Calculated properties

AlB2-type ZrB₂
functional: r2SCAN
atomic volume: 10.3 Å³ per atom
experimental value: volume = 10.18 Å³/atom (diffraction)

V14Se3S33 (P1)
functional: r²SCAN+rVV10
calculated bandgap: 0.12 eV

rhombohedral LaTh₂ (R-3m, no. 166)
functional: PBEsol
intrinsic coherence length ξ_0: 124 nm
λ × mean-squared phonon energy: 58 meV²
Fermi-surface variation of the superconducting energy gap Δ: 43 %
defect-free London length λ_L: 55 nm
logarithmic average phonon frequency ω_log: 7.8 meV

rhombohedral Li₃Lu₃Te₂O₁₂ (R3, no. 146)
functional: HSE06
calculated minimum direct band gap: 5.38 eV
volumetric mass density: 6.65 g/cm3

Pt3S2Se4 (C2/m), sheet, 1 layer
functional: PBE+D3(BJ)
cleaving energy: 0.60 J m⁻²

orthorhombic Ge₄SSe₃ (Pmc2₁, no. 26), sheet, N = 2 layers
functional: rev-vdW-DF2
cleaving energy: 0.50 J m⁻²

orthorhombic ScRhP (Pnma, no. 62)
functional: r²SCAN+rVV10
volumetric mass density: 6.61 g/cm3
formation energy with respect to competing phases: -75 meV per atom
E_coh: 5.94 eV atom⁻¹
electronic density of states at the Fermi level N(E_F): 0.63 per eV per atom

monoclinic BiScO₃ (C2/c, no. 15)
functional: r2SCAN
atomic volume: 13.8 Å³ per atom
experimental value: BiScO3 (C2): volume = 13.73 Å³/atom (diffraction)